* ordered K0.5Li0.5Sn2Cl5 (#97), P = 4.5 GPa: revTPSS calculated band gap 2.79 eV
* tin molybdenum oxide SnMoO4 (#109): r2SCAN+U and HSE06 (remark: signs depend on the cell's orientation) piezoelectric strain coefficient (d15) -5.8 pC/N, piezoelectric strain coefficient (d31) -0.4 pC/N, piezoelectric strain coefficient (d33) 0.5 pC/N
* CaV2O4 (P21/c): r2SCAN+U gap slope with pressure -9.9 meV/GPa, calculated gap slope with log volume 1.81 eV, calculated least direct gap slope with log volume 1.51 eV, log moment slope with log volume 0.26, hydrostatic bulk modulus 183 GPa
* ordered Ba3AsI1.5Cl0.5 (#12): r2SCAN+rVV10 electrons per atom (filled shells, I 5p) 5.7, band centre from the Fermi level (filled shells, I 5p) -5.50 eV, electrons per atom (filled shells, Cl 3p) 5.8, band centre from the Fermi level (filled shells, Cl 3p) -6.76 eV
* barium gallium tin hydride BaGaSnH (#156), Sn vacancy: r2SCAN with HSE06 band edges zero phonon line (electron capture at charge 0) 0.46 eV, relaxation energy (electron capture at charge 0) 0.34 eV, mean phonon energy (electron capture at charge 0) 23 meV, lower bound on the Huang Rhys factor (electron capture at charge 0) 14.7, classical barrier to nonradiative capture (electron capture at charge 0) 0.01 eV
* cobalt nickel antimonide CoNiSb4 (#10): r²SCAN mean Bader charge (Co) -0.27 e, mean Bader charge (Ni) -0.30 e, mean Bader charge (Sb) 0.14 e
* PaO2 (Fm-3m), Nb substituting for Pa, 1 in 8: PBEsol lattice constant a 5.347 Å, mean distance from the doped site to its 8 nearest neighbours 2.287 Å, change in volume per atom -2.475 %
* P-Ti3AlC (110)/triclinic Te3SeO8 (001) stack: r2SCAN+rVV10 shortest distance across 1.82 Å, interface dipole -0.79 eV
* K-Au-In compound KAu4In2 (#140): r²SCAN volume 23.0 Å³/atom; vs experiment: volume 22.45 Å³/atom (293 K, diffraction)
* Cd2K3O6Sb (#12), Sb-site W: r2SCAN with HSE06 band edges (remark: further charges may be stable) transition level above valence band (+1/0) 2.90 eV
* yttrium copper arsenide YCu2As2 (#164): PBEsol density 6.732 g/cm³, mean distance to the nearest neighbour 2.492 Å, lattice constant a 4.027 Å, lattice constant c 6.425 Å, mean distance from the Y site to its 6 nearest neighbours 2.880 Å
* stannite CuInS4Zn2, Cu vacancy: r2SCAN with HSE06 band edges transition level above valence band (0/-1) 0.13 eV, transition level below conduction band (0/-1) 1.91 eV
* amorphous Ge16As9Si7Se68: r2SCAN+rVV10 (remark: a learned potential made the glass) electronic dielectric constant 6.02, static dielectric constant 7.84
* ScIr4Ga3 (P4/mmm): r²SCAN states at the Fermi level per eV per atom of its element (Sc 3d) 0.12, states at the Fermi level per eV per atom of its element (Ir 5d) 0.28, states at the Fermi level per eV per atom of its element (Ga 4s) 0.033, states at the Fermi level per eV per atom of its element (Ga 4p) 0.086
* In3S4 (Fd-3m): G₀W₀@r2SCAN inelastic mean free path of electrons at 5 eV by G0W0 0.62 nm, lifetime of holes at 2 eV by G0W0 4.0 fs
* lead zinc oxide PbZnO3 (#148): r²SCAN bulk modulus 150 GPa
* Ta-Ga compound Ta6Ga5 (#194): r²SCAN density 12.82 g/cm³, energy above competing phases 80 meV/atom, cohesive energy 5.85 eV/atom, states at Fermi level 0.46 per eV per atom
* KAlH4 (Pnma): the Bethe-Salpeter equation (on r2SCAN's bands) binding energy of the lowest singlet exciton by the Bethe-Salpeter equation 1.272 eV, height of the first bright exciton above the lowest singlet 89 meV, separation of the lowest singlet from the first that isn't dark 89 meV, total oscillator strength of the first bright exciton 2.44 per nm³, best-polarised oscillator strength of the first bright exciton 7.3 per nm³, height of the lowest singlet exciton above the lowest triplet 510.6 meV
* rubidium chromium tin chloride RbCrSn2Cl8 (#2): HSE06 calculated band gap 2.90 eV
* titanium molybdenum boride TiMoB2 (#38): r²SCAN quadrupole coupling size (Mo) 2.50 MHz, highest NQR line (Mo) 0.725 MHz
* Ba-Rh-Pd-Au compound Ba6RhPdAu2 (#146): r²SCAN shear modulus 8.8 GPa, Young's modulus 23.4 GPa, Poisson ratio 0.33, density 5.78 g/cm³, hydrostatic bulk modulus 22.9 GPa, universal anisotropy index 0.20
* Ba2AuSe (Pmmn), at 300 K: r2SCAN+rVV10 frequency below which heat is carried (50%) 39 cm-1, frequency below which heat is carried (90%) 70 cm-1
* ordered Hg0.5Cd0.5Te (#156), Cd-site Li, growth conditions most conducive to defect formation: r2SCAN+rVV10 with HSE06 band edges formation energy with Fermi level in mid gap 0.34 eV
* InS (C2/m): TASK calculated excess of the least direct gap over the band gap in TASK 0.00 eV